DFT results

| Formula | Space group | System | Method | Result | experimental value |
|---|---|---|---|---|---|
| cubic La12Ru6Bi | #204 | - | DFT (r2SCAN) | interband part of Im ε(ω) at a photon energy of 0.5 eV 35; interband part of Im ε(ω) at a photon energy of 0.75 eV 36; interband part of Im ε(ω) at a photon energy of 1 eV 38; interband part of Im ε(ω) at a photon energy of 1.25 eV 38; interband part of Im ε(ω) at a photon energy of 1.5 eV 29; interband part of Im ε(ω) at a photon energy of 2 eV 21 | - |
| V5Si3 | I4/mcm | - | optB86b-vdW | V spin moment 0.00 μB | - |
| TbWB4 | Pbam | at 300 K | DFT (r2SCAN) | frequency below which phonons contribute 50% of κL in 100 nm grains 111 1/cm; frequency below which phonons contribute 90% of κL in 100 nm grains 185 1/cm | - |
| monoclinic Ba8AgGa2 | #12 | - | DFT (r2SCAN) | E_hull 10 meV/atom; E_coh per atom 2.48 eV atom⁻¹; D_calc 4.56 g/cm³ | - |
| rhombohedral CsDyS2 | #166 | conduction-band electrons | r2SCAN with spin–orbit coupling | peak τ-scaled power factor σS²/τ at 300 K 11 ×10¹⁰ W/(m K² s); peak τ-scaled power factor σS²/τ at 600 K 31 ×10¹⁰ W/(m K² s); peak τ-scaled power factor σS²/τ at 900 K 55 ×10¹⁰ W/(m K² s) | - |
| Mg0.767Cd0.233CN2 | #166 | random mixed crystal | DFT (r2SCAN) | E_form -0.58 eV atom⁻¹ | - |
| hexagonal Fe3(BO3)F3 | #176 | - | r2SCAN+U | G 41.7 GPa; modulus of elasticity 110 GPa; Poisson's coefficient ν 0.32; D_calc 4.12 g/cm³; bulk modulus B 102 GPa; universal anisotropy 0.45 | - |
| rhombohedral LuCl3 | #167 | - | r2SCAN0 | E_form -2.61 eV atom⁻¹ | LuCl3 (C2/m): formation enthalpy = -227.8 kcal/mol (298 K, solution calorimetry) |
| monoclinic At2Cl | #5 | - | DFT (LDA) | E_form -0.36 eV atom⁻¹ | - |
| P3121 AlAsO4(0001) on R-3c Al2O3(0001), fit 2 | - | - | r2SCAN+rVV10 | shortest distance across the interface 1.79 Å; dipole potential step across the interface 0.243 eV | - |
| cubic Fr2NaCdF6 | #225 | - | DFT (r2SCAN) | total magnetic moment per atom 0.10 μB/atom | - |
| Sr5(BO3)3Br | C2221 | - | DFT (r2SCAN) | G 26 GPa; modulus of elasticity 70 GPa | - |
| NaGaGe2O6 pyroxene | - | at 300 K | DFT (r2SCAN) | heat-carrier mean free path (median) 19 nm; median vg (heat carriers) 3.2 km s⁻¹; median τ of heat-carrying phonons 5.3 ps | - |
| Ce2TaWN6 | P21/c | - | DFT (r2SCAN) | V/N 12.4 Å3/atom | - |
| tetragonal Pd14PtZn | #123 | - | DFT (r2SCAN) | electric field gradient (EFG) Vzz at zinc nuclei -0.65 ×10²¹ V/m²; η of the EFG at Zn 0.00; modulus of the zinc nuclear quadrupole coupling e²Qq/h 1.90 MHz; position of the highest-frequency peak in the zinc NQR spectrum 0.571 MHz | - |
| orthorhombic NaSrSn2 | #63 | - | DFT (r2SCAN) | density of states at the Fermi level with spin-orbit coupling 0.28 per eV per atom | - |
| orthorhombic Ru2IrAg | #47 | - | DFT (PBEsol) | density of states N(E) averaged over approximately EF ± 0.2 eV 1.121 states/eV per atom; Fermi-surface average of vF 3.543 10⁵ m/s; modulus of rigidity (Hill average) 136.2 GPa; isotropic Young's modulus in the Voigt–Reuss–Hill (VRH) scheme 345.4 GPa; Drude plasma energy ħω_p averaged over directions 6.120 eV; direction-averaged ρλ 6.352 10⁻¹⁶ Ω m² | - |
| triclinic Ba(AsF6)2 | #1 | substitutional molybdenum impurity at the arsenic site, site 1a at 0.49 0.54 0.26 | r2SCAN+rVV10 with HSE06 band edges | zero-phonon line (ZPL) for electron capture at q = +1 4.05 eV; structural relaxation energy after a defect of charge +1 captures an electron 1.22 eV; mean phonon energy Eph for capture of an electron by the +1 charge state 58 meV; Huang–Rhys factor S (lower bound, electron capture, q = +1) 21.0; classical electron capture barrier ΔEb (initial charge +1) 1.64 eV; emission peak energy for radiative electron capture in charge state +1 2.83 eV | - |
| monoclinic Na3LiZnTeO6 | #5 | - | DFT (r2SCAN) | mean on-site force constant Φii of Na 76 N/m; mean on-site force constant Φii of Li 47 N/m; mean on-site force constant Φii of Zn 138 N/m; mean on-site force constant Φii of Te 735 N/m; mean on-site force constant Φii of O 199 N/m | - |
| Ca5AlTi3NbSi5O25 | P-1 | - | hybrid DFT (HSE06) | calculated electronic band gap 4.66 eV | - |
| monoclinic Mg8In2Sb | #12 | - | DFT (r2SCAN) | Re(ε) at 633 nm -24; imaginary dielectric function ε2(633 nm) 21 | - |
| cotunnite-type SnCl2 | Pnma | - | vdW-DF-cx | V/N 25.4 Å3/atom | volume = 26.49 Å³/atom (diffraction) |
| orthorhombic SrV10O15 | #64 | - | r2SCAN+U | electric field gradient (EFG) Vzz at strontium nuclei -4.35 ×10²¹ V/m²; η of the EFG at Sr 0.03; modulus of the strontium nuclear quadrupole coupling e²Qq/h 32.1 MHz; position of the highest-frequency peak in the strontium NQR spectrum 5.35 MHz | - |
| orthorhombic Tm2Te5 | #63 | - | r2SCAN+rVV10 | bulk layer spacing d 21.47 Å; shortest interatomic distance between layers 4.30 Å | - |